First-principles data

Ca3Au6Zn5 (Pmmn, orthorhombic) by DFT-r2SCAN -> V/N 19.3 Å3/atom
AlSbTe (Pnma, orthorhombic) by rev-vdW-DF2 -> V/N 31.5 Å3/atom
La2Zr2O7 pyrochlore by HSE06+D3 -> V/N 13.9 Å3/atom; vs observed: volume = 14.35 Å³/atom (diffraction)
Heusler ScPd2Sn (Fm-3m), +1% uniaxial strain along [001] by SCAN+rVV10 -> V/N 17.2 Å3/atom; vs observed: unstrained ScPd2Sn (Fm-3m): volume = 17.19 Å³/atom (diffraction)
Ag2In2TeSe3 (C2, monoclinic) by DFT-PBEsol -> V/N 28.6 Å3/atom
SnHfO3 (P2_1/m, monoclinic) by PET-OMat-S (machine-learned potential) -> V/N 14.7 Å3/atom
Ti2Ag5 (R-3m) by DFT-PBEsol -> V/N 16.7 Å3/atom
Ca4AsSeSCl (I-4m2, tetragonal) by DFT-PBEsol -> V/N 24.3 Å3/atom
Ir2AuZn8 (Cmmm, orthorhombic) by DFT-r2SCAN -> V/N 15.2 Å3/atom
Y4Ni3Cu (Pmm2, orthorhombic) by DFT-r2SCAN -> V/N 20.4 Å3/atom
C14H14N4O4 (P-1, triclinic), pressurized to 4 GPa by rVV10 -> V/N 7.8 Å3/atom; vs observed: C14H14N4O4 (P-1) at ambient pressure: volume = 9.93 Å³/atom (298 K, diffraction)
Cr5Rh6Ge (Immm, orthorhombic) by DFT-r2SCAN -> V/N 13.6 Å3/atom